Computed values

compound	space group	case	method	remark	result	measured
Rb3NaMg2Pb2 intermetallic	Pm	-	r2SCAN	-	shortest Mg–Pb bond length 2.83 Å; shortest Na–Pb bond length 3.39 Å; shortest Rb–Pb bond length 3.75 Å	-
NdSe2 (100) grown on Ge (110), lattice match 2	-	-	r2SCAN+rVV10	-	work of separation (WoS) 0.746 J/m²; minimum distance across the interface d_min 2.56 Å; interface dipole 0.265 eV	-
NiAuSn intermetallic	Pnma	-	r2SCAN	-	lightness in the CIE L*a*b* color space 78; redness (a*) 4; CIELAB b* -1; C*ab 4	-
KNiH9C2O10	P-1	-	HSE06	-	theoretical band gap Eg 5.92 eV	-
C9H9ClO3	P21	-	r2SCAN+rVV10	-	enthalpy of formation -0.33 eV per atom	-
ordered Ga0.5Al0.5P	R3m	p-type conduction	HSE06 with spin–orbit coupling	-	Seebeck coefficient at 900 K and a carrier concentration of 1e+18 cm⁻³ 703 μV K⁻¹; Seebeck coefficient at 900 K and a carrier concentration of 1e+19 cm⁻³ 504 μV K⁻¹; Seebeck coefficient at 900 K and a carrier concentration of 1e+20 cm⁻³ 309 μV K⁻¹; Seebeck coefficient at 900 K and a carrier concentration of 1e+21 cm⁻³ 131 μV K⁻¹	-
lanthanum copper gallium selenide La2CuGaSe5	Cmc2_1	Cu_{Ga}	HSE06	further charges may be stable	(−1/−2) level relative to the valence band maximum 0.73 eV; (−1/−2) level's depth below the conduction band minimum 0.67 eV	-
AlPO4	C2	-	r2SCAN	-	Raman shift of the strongest line 286 cm^-1; area percentage of the strongest Raman peak 8; scattering efficiency of the most intense Raman band 4.8 ×10⁻⁹ per cm per sr; total Raman scattering efficiency 61 ×10⁻⁹ per cm per sr; isotropic average of the electronic dielectric tensor 2.02	AlPO4 (P3221): electronic permittivity = 2.35 (along c, optical value quoted from Weber's handbook)
Fe5B2P	I4/mcm	-	r2SCAN	-	shear elastic modulus 123 GPa; E-modulus 308 GPa; Poisson's ratio σ 0.25; density ρ 7.11 g/cm3; B 205 GPa; universal anisotropy factor AU 0.11	-
magnesium indium gallium oxide Mg3InGaO6	R3m	-	r2SCAN	-	vibrational free energy at 50 K 71 meV per atom; vibrational free energy at 100 K 70 meV per atom; vibrational free energy at 200 K 63 meV per atom; vibrational free energy at 298 K 49 meV per atom; vibrational free energy at 600 K -27 meV per atom; vibrational free energy at 1000 K -184 meV per atom	-
CaNi8In3 intermetallic	R3m	-	r2SCAN	-	plasma energy 2.63 eV; rms Fermi velocity ⟨v_F²⟩^(1/2) 2.11 ×10⁵ m/s; ρ0 × λ 16.0 ×10⁻¹⁶ Ω m²; ωp,min 1.34 eV; maximum plasma energy ħω_p 3.08 eV; ρλ product along the best axis 11.9 ×10⁻¹⁶ Ω m²	-
LaRu2Ge2B	P4/mmm	-	r2SCAN	-	ratio of absorption cross-section to particle volume for a small sphere suspended in water at wavelengths of 400 to 700 nm 13 μm²/μm³; ratio of absorption cross-section to particle volume for a small sphere suspended in water at wavelengths of 700 to 1350 nm 7.4 μm²/μm³	-
La6In2ON	Fm-3m	-	r2SCAN+rVV10	-	ratio of absorption cross-section to particle volume for a small sphere suspended in water at wavelengths of 400 to 700 nm 25 μm²/μm³; ratio of absorption cross-section to particle volume for a small sphere suspended in water at wavelengths of 700 to 1350 nm 4.2 μm²/μm³	-
Ag2BiSbO2S2	Imma	-	HSE06+D3	-	volume 17.0 Å^3/atom	-
La4N2Te2S	C2/m	-	HSE06 with spin–orbit coupling	-	largest principal value of the undoped σ/τ tensor at 600 K 0.00019 ×10¹⁸ per Ω m s; largest principal value of the undoped σ/τ tensor at 900 K 0.014 ×10¹⁸ per Ω m s; relaxation-time-normalized conductivity at 600 K (undoped, second-highest principal value) 0.00017 ×10¹⁸ per Ω m s; relaxation-time-normalized conductivity at 900 K (undoped, second-highest principal value) 0.0095 ×10¹⁸ per Ω m s; undoped σ/τ along the least conducting axis at 600 K 9.6e-05 ×10¹⁸ per Ω m s; undoped σ/τ along the least conducting axis at 900 K 0.0052 ×10¹⁸ per Ω m s	-
manganese vanadium oxide MnV4O12	C2	-	r2SCAN+U	-	electron effective mass 4.70 m_e	-
ZrZn2Ge	I4/mmm	-	r2SCAN	-	lightness in the CIE L*a*b* color space 79; redness (a*) 0.00; CIELAB b* 2; C*ab 2	-
cesium neptunium silver sulfide CsNpAgS3	Cmcm	-	PBEsol	-	a-axis length 4.051 Å; length of lattice vector b 15.09 Å; unit cell dimension c 10.25 Å	a = 4.077, b = 15.144, c = 10.441 Å (100 K, diffraction, on the paper's own axes)
WN (10-10) grown on CaTe (100)	-	-	r2SCAN+rVV10	-	minimum distance across the interface d_min 2.74 Å; interface dipole 0.692 eV	-
ytterbium tantalum oxide YbTaO4	P2/c	-	r2SCAN	-	shear elastic modulus 75.6 GPa; E-modulus 195 GPa; Poisson's ratio σ 0.29; density ρ 9.73 g/cm3; B 147 GPa; universal anisotropy factor AU 0.47	-
cubic HfO2 (111)/ZrGeO4 (112) stack	-	-	r2SCAN+rVV10 with HSE06 band edges	-	valence band offset ΔEv (positive if lower in ZrGeO4) 0.41 eV; conduction band offset ΔEc (positive if lower in ZrGeO4) 0.02 eV	-
Ca3InP3	Pnma	-	r2SCAN	-	shear elastic modulus 33.2 GPa; E-modulus 82.1 GPa; Poisson's ratio σ 0.24; density ρ 3.22 g/cm3; B 50.9 GPa; universal anisotropy factor AU 0.23	density = 3.25 g/cm³ (orthorhombic, X-ray density)
Tb2O2Te	I4/mmm	-	r2SCAN	-	electron DOS effective mass 4.3 m_e; effective conduction band density of states (300 K) 2.2e+20 per cm³; splitting between the lowest and second-lowest conduction bands 1.41 eV; effective mass (holes) 0.47 m_e; density-of-states mass md* for holes 2.8 m_e; Nv at 300 K 1.1e+20 per cm³	-
Li2Tl2STe3	C2	-1% biaxial strain in the (001) plane	HSE06	-	theoretical lowest direct bandgap 1.352 eV; strain energy 0.875 meV per atom; ⟨σ∥⟩ (tension positive) -0.447 GPa	-